Computed values

r2SCAN+rVV10 gives SrTe3 (P-421m) an E_above_hull of 72 meV atom⁻¹, an atomisation energy per atom of 3.31 eV/atom, a density of 5.96 g/cc and a ΔEf with SOC of -0.943 eV/atom. HSE06 hybrid DFT gives alpha-MgH2 (P42/mnm) an average volume per atom of 10 Å³/atom. Measurements on it find a volume of 10.27 Å³/atom (diffraction). HSE06 hybrid DFT predicts that ZnGa₂GeN₄ (#121) has a computed minimum direct energy gap of 3.028 eV. As measured, ZnGa2GeN4 (alloy, P63mc) has a band gap of 3.02 eV. DFT (PBEsol) predicts that Nb₂W₃C₂N₃ (#187) has a lowest optical phonon frequency at Γ (imaginary shown as negative) of 84.84 cm⁻¹, an e-ph resistivity at 300 K (I ∥ ab) of 33.29 micro-ohm cm, an electron-phonon mass enhancement parameter λ of 0.347 and an electronic MFP λe (T = 300 K) of 5.777 nm. r2SCAN with HSE06's shift gives amorphous Sb29Ge27Te36Se8 (remark: a learned potential made the glass; this method failed a lab check: Tauc gap, between like materials) a computed Tauc gap of 0.336 eV. r2SCAN+U gives CsMo2O2(PO4)(P2O7) (P2/c) a largest sphere-integrated spin magnetisation of 0.43 Bohr magnetons and an energy by which the best altermagnetic configuration is favored over the best non-altermagnetic one of -3.6 meV per magnetic atom. r2SCAN meta-GGA predicts that Cs2Mg2W3O12 (P213) has an average Bader volume of Cs of 35.4 Å³, an average Bader volume of Mg of 4.7 Å³, an average Bader volume of W of 11.5 Å³ and an average Bader volume of O of 17.4 Å³. r2SCAN meta-GGA predicts that the calcium rhodium germanide CaRh₂Ge₂ (#139) has a thermal pressure slope ∂Pth/∂T along a at 300 K of 3.6 MPa/K, a thermal pressure slope ∂Pth/∂T along b at 300 K of 3.6 MPa/K and a compressive thermal stress along c per unit temperature rise in a fixed cell at 300 K of 3.3 MPa/K. HSE06 hybrid DFT gives FrCuCmS3 (Cmcm) a computed band gap Eg of 0.0 eV. HSE06+SOC predicts that holes in silver bismuth titanium sulfide Ag₃Bi₃TiS₈ (#166) has a thermoelectric power (TEP) at 900 K with doping of 1e+18 per cubic centimetre of 529 μV/K, a thermoelectric power (TEP) at 900 K with doping of 1e+19 per cubic centimetre of 422 μV/K, a thermoelectric power (TEP) at 900 K with doping of 1e+20 per cubic centimetre of 236 μV/K and a thermoelectric power (TEP) at 900 K with doping of 1e+21 per cubic centimetre of 103 μV/K. r2SCAN+rVV10 predicts that Ni3PdSe8 (C2/m) has an unscreened intraband plasma energy of 2.88 eV, a lowest principal unscreened plasma frequency of 2.67 eV, a lowest bulk plasmon energy of 20.23 eV, a −Re(ε)/Im(ε) at a wavelength of 633 nm of 0.04, a solar absorptance αs (opaque) of 47 % and a VLT (10 nm film) of 24 %. r2SCAN meta-GGA gives ScNi5Al2 (I4/mmm) an enthalpy of formation of -0.5 eV/atom. HSE06 hybrid DFT predicts that B₂CS (#122) (remark: doubtful: it includes the strain energy of another functional's geometry) has an enthalpy of formation of -0.2 eV/atom. r2SCAN+rVV10 with HSE06 band edges predicts that F(Se) in SrLaAgSe₂S (#63) (in the growth regime where the defect forms most readily) (remark: further charges may be stable) has an energy of formation for net charge +1 with the electron chemical potential at the VBM of 0.61 eV, an energy of formation for net charge 0 with the electron chemical potential at the VBM of 2.66 eV and an energy of formation for net charge -1 with the electron chemical potential at the VBM of 4.57 eV. r2SCAN+rVV10 predicts that I-copper(I) tetrathiomolybdate (#121) has an abs(CQ) for Mo of 1.76 MHz, a frequency of the uppermost Mo NQR line of 0.527 MHz, an electric field gradient Vzz at S of 3.42 ×10²¹ V/m², a S quadrupolar asymmetry parameter ηQ of 0.90, an abs(CQ) for S of 5.74 MHz and a frequency of the uppermost S NQR line of 3.24 MHz. r2SCAN+rVV10 with HSE06 band edges gives Vac(In) in sodium thulium indium selenide Na₃Tm₂InSe₆ (#12) (remark: further charges may be stable; 4f levels left out) a (2−/3−) charge transition level above the VBM of 1.23 eV and a (2−/3−) charge transition level below the CBM of 0.98 eV. r2SCAN meta-GGA gives amorphous Ta50Y50 (remark: a learned potential made the glass) a harmonic phonon specific heat at 100 K of 0.148 J g⁻¹ K⁻¹, a harmonic phonon specific heat at 150 K of 0.167 J g⁻¹ K⁻¹, a harmonic phonon specific heat at 200 K of 0.174 J g⁻¹ K⁻¹, a harmonic phonon specific heat at 250 K of 0.178 J g⁻¹ K⁻¹, a harmonic phonon specific heat at 300 K of 0.180 J g⁻¹ K⁻¹ and a harmonic phonon specific heat at 400 K of 0.182 J g⁻¹ K⁻¹. SG4 predicts that Pd6Ni2AuSn3 (C2/m) has a DOS near EF (about ±0.4 eV) of 0.358 states/eV per atom. sX-LDA gives the lithium mercury bromide LiHgBr₃ (#12) (biaxial ε∥ = +0.5%, (001) plane) a computed band gap Eg of 2.7 eV. MACE-MPA-0 (machine-learned potential) gives Heusler HfNi₂Al an average volume per atom of 14 Å³/atom. r2SCAN meta-GGA gives Al₈C₃N₄ (#166) a thermal pressure slope ∂Pth/∂T along a at 300 K of 2.0 MPa/K, a thermal pressure slope ∂Pth/∂T along b at 300 K of 2.0 MPa/K and a compressive thermal stress along c per unit temperature rise in a fixed cell at 300 K of 2.9 MPa/K. r2SCAN meta-GGA predicts that the bismuth indium gallium oxide BiIn₂₈Ga₃O₄₈ (#2) has a shear modulus of elasticity of 65 GPa and a Young's modulus of 173 GPa. DFT (PBEsol) predicts that the Ta-W-Mo compound Ta₂W₃Mo₂ (#166) has a lowest optical phonon frequency at Γ (imaginary shown as negative) of 140.0 cm⁻¹. r2SCAN+U gives a (011) slab of manganese vanadium oxide MnVO₄ (#15) (on: anion) an adsorption energy of atomic hydrogen on a surface anion of -1.66 eV.